crystal & symmetry & case & method & remark & result & experiment \\
\hline
Mn$_{3}$HgTe$_{4}$ & P1, triclinic & -3% uniaxial strain along [010] & HSE & - & maximum site-projected spin moment 4.476 Bohr magnetons & - \\
Ba$_{4}$NiSbO$_{8}$ & Cmmm, orthorhombic & - & GGA-PBEsol & - & maximum site-projected spin moment 0.775 Bohr magnetons & - \\
NiIn$_{2}$O$_{4}$ & Imma, orthorhombic & - & r²SCAN & - & maximum site-projected spin moment 1.658 Bohr magnetons; median energy of optical transitions 6.676 eV & - \\
Ca$_{2}$MnI$_{6}$ & P$\bar{3}$1m, trigonal & - & CAM-B3LYP & - & maximum site-projected spin moment 4.540 Bohr magnetons & - \\
Pu$_{2}$O$_{2}$S & P$\bar{3}$m1, trigonal & - & DFT-LDA & - & maximum site-projected spin moment 4.552 Bohr magnetons & - \\
CsVAs$_{2}$O$_{7}$ & C2, monoclinic & +3% biaxial strain in the (010) plane & CAM-B3LYP & - & maximum site-projected spin moment 1.864 Bohr magnetons & - \\
GdO$_{2}$(010) & C2/m, monoclinic & 3.9 Å film & HSE & - & maximum site-projected spin moment 6.886 Bohr magnetons & - \\
Hf2VSe4Te2 & P3m1 & - & N12-SX & - & maximum site-projected spin moment 1.596 Bohr magnetons & - \\
TlCrF$_{6}$ & R$\bar{3}$, rhombohedral & -0.75% biaxial strain in the (0001) plane & DFT-LDA & - & maximum site-projected spin moment 2.340 Bohr magnetons; magnetocrystalline anisotropy energy (MAE, easy axis positive) -0.008 meV per atom; magnetocrystalline anisotropy energy per unit volume (positive values favor an easy axis) -0.106 MJ/m³; element-resolved orbital moment for the most magnetic element -0.044 Bohr magnetons; energy difference ΔE with respect to the unstrained lattice 0.205 meV per atom; ⟨σ$_{∥}$⟩ (tension positive) -0.371 GPa & - \\
paramontroseite VO2 & Pnma & +2% biaxial strain in the (001) plane, other dimensions held & PBEsol+U & - & maximum site-projected spin moment 1.091 Bohr magnetons & - \\
BiNi2GaO6 & R3 & - & HSE & - & maximum site-projected spin moment 1.704 Bohr magnetons & - \\
Na$_{3}$CrH$_{6}$ & C2/m, monoclinic & -1.5% biaxial strain in the (001) plane, other dimensions held & r²SCAN & - & maximum site-projected spin moment 2.973 Bohr magnetons; median energy of optical transitions 6.835 eV; energy difference ΔE with respect to the unstrained lattice 1.450 meV per atom; ⟨σ$_{∥}$⟩ (tension positive) -1.321 GPa & - \\
Hf$_{2}$MoO$_{6}$ & P$\bar{1}$, triclinic & - & GGA-PBEsol & - & maximum site-projected spin moment 1.196 Bohr magnetons & - \\
SrFeBi2O6 & R3 & +3% uniaxial strain along [0001] & PBEsol+U & - & maximum site-projected spin moment 4.091 Bohr magnetons & - \\
GdTlTe$_{2}$(11$\bar{2}$0) & R$\bar{3}$m, rhombohedral & 8.8 Å film & HSE & - & maximum site-projected spin moment 6.914 Bohr magnetons & - \\
ordered Mn$_{2}$HgSe$_{0.5}$Te$_{2.5}$ & Cm, monoclinic & - & HSE & - & maximum site-projected spin moment 4.552 Bohr magnetons & - \\
MnHfF$_{6}$ & Fm$\bar{3}$m, cubic & - & PBEsol+SOC & - & maximum site-projected spin moment 4.580 Bohr magnetons; maximum absolute site-resolved orbital moment m$_{orb}$ 0.004 Bohr magnetons & - \\
Ca$_{4}$FeO$_{5}$ & I4/m, tetragonal & - & PBEsol+U & - & maximum site-projected spin moment 3.765 Bohr magnetons & - \\
GdCuO$_{2}$ & P6$_{3}$/mmc, hexagonal & -3% biaxial strain in the (0001) plane, other dimensions held & DD-r2SCANH & - & maximum site-projected spin moment 6.931 Bohr magnetons & - \\
Ag2CoSnS4 & I-42m & +1.6% biaxial strain in the (100) plane & HISS & - & maximum site-projected spin moment 2.650 Bohr magnetons; energy difference ΔE with respect to the unstrained lattice 1.911 meV per atom; ⟨σ$_{∥}$⟩ (tension positive) 0.826 GPa & - \\
Gd2Si2O7 & C2/m & at 10 GPa & DD-r2SCANH & - & maximum site-projected spin moment 6.938 Bohr magnetons & - \\
CsOsBr6 & R-3m & at 4 GPa & GGA-PBEsol & doubtful: a missing or small moment may come from starting with too little spin, or none & maximum site-projected spin moment 0.569 Bohr magnetons & - \\
CrPt$_{2}$In & P4/mmm, tetragonal & -1.2% biaxial strain in the (001) plane & MN15-L & - & maximum site-projected spin moment 4.001 Bohr magnetons & - \\
VSn$_{4}$ & I$\bar{4}$2m, tetragonal & - & GGA-PBEsol & doubtful & maximum site-projected spin moment 1.260 Bohr magnetons & - \\
ilmenite-type MnNiO$_{3}$ & - & - & GGA-PBEsol & - & maximum site-projected spin moment 2.265 Bohr magnetons & ordered moment = 2.2 μB (for Mn, neutron diffraction) \\
CsNiRhCl$_{6}$ & P$\bar{3}$1m, trigonal & - & HSE & - & maximum site-projected spin moment 1.526 Bohr magnetons & - \\
TlCdCrI$_{6}$ & P312, trigonal & - & HSE & - & maximum site-projected spin moment 3.185 Bohr magnetons & - \\
Zn$_{5}$CuSiO$_{8}$ & Immm, orthorhombic & - & GGA-PBEsol & doubtful: two programs disagree under PBEsol & maximum site-projected spin moment 0.489 Bohr magnetons & - \\
ZrSn$_{2}$Se$_{6}$ & P$\bar{3}$m1, trigonal & P$_{\mathrm{Se}}$ defect (site 3 of 3), 1 in 24 & r2SCAN+rVV10 & - & maximum site-projected spin moment 0.177 Bohr magnetons & - \\
KMnF$_{4}$ & P2$_{1}$/c, monoclinic & - & GGA-PBEsol & - & maximum site-projected spin moment 3.313 Bohr magnetons & ordered moment = 2.83 μB (for Mn, 1.5 K, neutron powder diffraction) \\
GdPdBi(110) & F$\bar{4}$3m, cubic & 4.7 Å film & GGA-PBEsol & - & maximum site-projected spin moment 6.912 Bohr magnetons & - \\
B-V2O5 & C2/c & Ru substituting for V, 1 in 8 & r²SCAN & doubtful: two programs disagree under PBEsol & maximum site-projected spin moment 1.403 Bohr magnetons & - \\